Calculated properties

| crystal | space group | method | remark | result | measured |
|---|---|---|---|---|---|
| ordered Rb0.75K0.25F | Pm-3m, no. 221 | PET-OMAD-S (machine-learned potential) | - | mean linear thermal expansion coefficient at 300 K 32.38 10⁻⁶/K; mean Grüneisen parameter at 300 K 1.549; heat capacity at constant pressure at 300 K 50.14 J/(mol K); entropy at 298.15 K 79.16 J/(mol K) | - |
| B2 MgAu | Pm-3m, no. 221 | PET-OMAD-S (machine-learned potential) | - | mean linear thermal expansion coefficient at 300 K 21.18 10⁻⁶/K; mean Grüneisen parameter at 300 K 2.391; heat capacity at constant pressure at 300 K 49.36 J/(mol K); entropy at 298.15 K 80.42 J/(mol K) | heat capacity = 49.8 J/(mol K) (290 to 373 K, mean over 17-100 C) |
| ordered AlSb0.25As0.75 | P-43m, no. 215 | DFT (PBEsol) | - | mean linear thermal expansion coefficient at 300 K 4.005 10⁻⁶/K; mean Grüneisen parameter at 300 K 0.528; heat capacity at constant pressure at 300 K 44.68 J/(mol K); entropy at 298.15 K 58.44 J/(mol K); birefringence (extraordinary less ordinary index) 0.000 | - |
| B2 ScAg | - | DFT (PBEsol) | - | mean linear thermal expansion coefficient at 300 K 13.50 10⁻⁶/K; mean Grüneisen parameter at 300 K 1.754; heat capacity at constant pressure at 300 K 50.42 J/(mol K); entropy at 298.15 K 84.18 J/(mol K) | - |
| L12 Pt3Sn | Pm-3m | DFT (PBEsol) | - | mean linear thermal expansion coefficient at 300 K 11.56 10⁻⁶/K; mean Grüneisen parameter at 300 K 3.169; heat capacity at constant pressure at 300 K 101.24 J/(mol K); entropy at 298.15 K 173.80 J/(mol K) | - |
| LiF | Fm-3m | DFT (PBE) | - | mean linear thermal expansion coefficient at 300 K 36.06 10⁻⁶/K; mean Grüneisen parameter at 300 K 1.787; heat capacity at constant pressure at 300 K 43.70 J/(mol K); entropy at 298.15 K 37.98 J/(mol K) | linear thermal expansion coefficient = 37 10⁻⁶/K (273 to 373 K), Grüneisen parameter = 1.598 (rock salt, single crystal, 295 K, from expansion, bulk modulus and heat capacity), heat capacity = 41.6 J/(mol K) (298 K), standard entropy = 35.9 J/(mol K) (cubic, 298 K) |
| SrLa | P4/mmm | DFT (PBEsol) | - | mean linear thermal expansion coefficient at 300 K 11.19 10⁻⁶/K; mean Grüneisen parameter at 300 K 0.653; heat capacity at constant pressure at 300 K 52.12 J/(mol K); entropy at 298.15 K 111.86 J/(mol K) | - |
| rock salt KF | - | DFT (PBEsol) | - | mean linear thermal expansion coefficient at 300 K 32.57 10⁻⁶/K; mean Grüneisen parameter at 300 K 1.580; heat capacity at constant pressure at 300 K 49.40 J/(mol K); entropy at 298.15 K 66.34 J/(mol K) | linear thermal expansion coefficient = 31.7 10⁻⁶/K (NaCl structure, 300 K, dilatometer), Grüneisen parameter = 1.45 (298 K, thermal expansion), heat capacity = 49 J/(mol K) (298 K), standard entropy = 66.57 J/(mol K) (298 K) |
| rutile HfO2 | - | DFT (PBEsol) | - | mean linear thermal expansion coefficient at 300 K 2.467 10⁻⁶/K; mean Grüneisen parameter at 300 K 0.645; heat capacity at constant pressure at 300 K 57.81 J/(mol K); entropy at 298.15 K 60.90 J/(mol K) | HfO2 (phase not stated): linear thermal expansion coefficient = 6.5 10⁻⁶/K (298 to 573 K, typical insulator ceramic), heat capacity = 60.25 J/(mol K) (298.15 K), standard entropy = 59.37 J/(mol K) (298 K) |
| bcc Cr | - | DFT (PBE) | - | mean linear thermal expansion coefficient at 300 K 6.719 10⁻⁶/K; mean Grüneisen parameter at 300 K 1.613; heat capacity at constant pressure at 300 K 22.75 J/(mol K); entropy at 298.15 K 22.80 J/(mol K) | linear thermal expansion coefficient = 4.9 10⁻⁶/K (298 K, CRC Handbook value), Grüneisen parameter = 1.19, heat capacity = 23.4 J/(mol K) (standard conditions), standard entropy = 23.8 J/(mol K) (bcc, 298 K) |
| rock salt NbC | - | DFT (PBEsol) | - | mean linear thermal expansion coefficient at 300 K 5.637 10⁻⁶/K; mean Grüneisen parameter at 300 K 1.940; heat capacity at constant pressure at 300 K 37.54 J/(mol K); entropy at 298.15 K 35.18 J/(mol K) | linear thermal expansion coefficient = 6.7 10⁻⁶/K (fcc), heat capacity = 36.74 J/(mol K) (296.11 K), standard entropy = 8.9 cal/(mol K) (298 K) |
| alpha-KHF2 | I4/mcm | DFT (PBEsol) | - | mean linear thermal expansion coefficient at 300 K 47.63 10⁻⁶/K; thermal expansion coefficient across the c axis at 300 K 41.90 10⁻⁶/K; thermal expansion coefficient along the c axis at 300 K 59.08 10⁻⁶/K; mean Grüneisen parameter at 300 K 1.892; heat capacity at constant pressure at 300 K 75.68 J/(mol K); entropy at 298.15 K 102.56 J/(mol K) | heat capacity = 76.96 J/(mol K) (298.15 K, National Bureau of Standards evaluation of calorimetric data), standard entropy = 104.3 J/(mol K) (298 K) |
| Mg2AgPdSb2 | P-4m2 | PET-OMAD-S (machine-learned potential) | - | mean linear thermal expansion coefficient at 300 K 15.99 10⁻⁶/K; mean Grüneisen parameter at 300 K 1.782; heat capacity at constant pressure at 300 K 146.82 J/(mol K); entropy at 298.15 K 223.98 J/(mol K) | - |
| ilmenite-type CdTiO3 | - | PET-OMAD-S (machine-learned potential) | - | mean linear thermal expansion coefficient at 300 K 8.309 10⁻⁶/K; mean Grüneisen parameter at 300 K 1.411; heat capacity at constant pressure at 300 K 99.95 J/(mol K); entropy at 298.15 K 104.90 J/(mol K) | standard entropy = 104.6 J/(mol K) (hexagonal, 298 K); CdTiO3 (phase not stated): heat capacity = 98.5 J/(mol K) (298 K) |
| Lu2VAsO8 | I-4m2, no. 119 | PET-OMAD-S (machine-learned potential) | - | mean linear thermal expansion coefficient at 300 K 0.048 10⁻⁶/K; mean Grüneisen parameter at 300 K 0.006; heat capacity at constant pressure at 300 K 230.0 J/(mol K); entropy at 298.15 K 267.5 J/(mol K) | - |
| rock-salt CaS | Fm-3m | DFT (PBEsol) | - | mean linear thermal expansion coefficient at 300 K 13.41 10⁻⁶/K; mean Grüneisen parameter at 300 K 1.457; heat capacity at constant pressure at 300 K 46.80 J/(mol K); entropy at 298.15 K 55.88 J/(mol K) | linear thermal expansion coefficient = 17 10⁻⁶/K (rock salt, 298 K), heat capacity = 47.4 J/(mol K) (300 K), standard entropy = 13.5 cal/(mol K) (crystalline solid, 298.15 K, low-temperature calorimetry) |
| YLuV2O8 | I-4m2, no. 119 | PET-OMAD-S (machine-learned potential) | - | mean linear thermal expansion coefficient at 300 K 4.831 10⁻⁶/K; mean Grüneisen parameter at 300 K 0.731; heat capacity at constant pressure at 300 K 228.1 J/(mol K); entropy at 298.15 K 251.8 J/(mol K) | - |
| rock salt LiH | - | PET-OMAD-S (machine-learned potential) | doubtful | mean linear thermal expansion coefficient at 300 K 11.30 10⁻⁶/K; mean Grüneisen parameter at 300 K 0.453; heat capacity at constant pressure at 300 K 27.62 J/(mol K); entropy at 298.15 K 18.784 J/(mol K) | linear thermal expansion coefficient = 42.6 10⁻⁶/K (298 to 373 K), heat capacity = 27.9 J/(mol K) (298.15 K), standard entropy = 20.6 J/(mol K) (cubic, 298 K) |
| NaCl-type ScSe | - | DFT (LDA) | - | mean linear thermal expansion coefficient at 300 K 12.98 10⁻⁶/K; mean Grüneisen parameter at 300 K 1.860; heat capacity at constant pressure at 300 K 48.80 J/(mol K); entropy at 298.15 K 67.34 J/(mol K) | - |
| La4BiSb3 | Pm-3m, no. 221 | DFT (PBEsol) | - | mean linear thermal expansion coefficient at 300 K 10.32 10⁻⁶/K; mean Grüneisen parameter at 300 K 1.463; heat capacity at constant pressure at 300 K 197.92 J/(mol K); entropy at 298.15 K 352.96 J/(mol K) | - |
| C | Fd-3m, no. 227 | DFT (PBEsol) | - | mean linear thermal expansion coefficient at 300 K 1.022 10⁻⁶/K; mean Grüneisen parameter at 300 K 0.744; heat capacity at constant pressure at 300 K 6.269 J/(mol K); entropy at 298.15 K 2.385 J/(mol K) | linear thermal expansion coefficient = 1 10⁻⁶/K (293 K, selected literature value), Grüneisen parameter = 1.1 (diamond, 298 K, from expansion), heat capacity = 1.46 cal/(mol K) (diamond, 298.16 K), standard entropy = 2.44 J/(mol K) (diamond, 298 K, third-law calorimetry) |
| L12 Ti3Al | - | PET-OMAD-S (machine-learned potential) | - | mean linear thermal expansion coefficient at 300 K 9.787 10⁻⁶/K; mean Grüneisen parameter at 300 K 1.287; heat capacity at constant pressure at 300 K 92.80 J/(mol K); entropy at 298.15 K 113.16 J/(mol K) | Ti3Al (D0_19, P63/mmc): linear thermal expansion coefficient = 12 10⁻⁶/K |
| Pb | Fm-3m | DFT (PBEsol) | - | mean linear thermal expansion coefficient at 300 K 23.18 10⁻⁶/K; mean Grüneisen parameter at 300 K 2.359; heat capacity at constant pressure at 300 K 26.41 J/(mol K); entropy at 298.15 K 62.52 J/(mol K) | linear thermal expansion coefficient = 29.3 10⁻⁶/K (fcc, 293 K), Grüneisen parameter = 2.73 (293 K, from expansion), heat capacity = 26.9 J/(mol K) (fcc, 293 K), standard entropy = 64.81 J/(mol K) (cubic, 298 K) |
| zinc blende GaP | - | DFT (PBEsol) | - | mean linear thermal expansion coefficient at 300 K 4.952 10⁻⁶/K; mean Grüneisen parameter at 300 K 0.703; heat capacity at constant pressure at 300 K 43.76 J/(mol K); entropy at 298.15 K 52.38 J/(mol K) | linear thermal expansion coefficient = 5.3 10⁻⁶/K (cubic), Grüneisen parameter = 0.76 (high-temperature value, thermal expansion), heat capacity = 44.4 J/(mol K) (298 K), standard entropy = 12.5 cal/(mol K) (298 K) |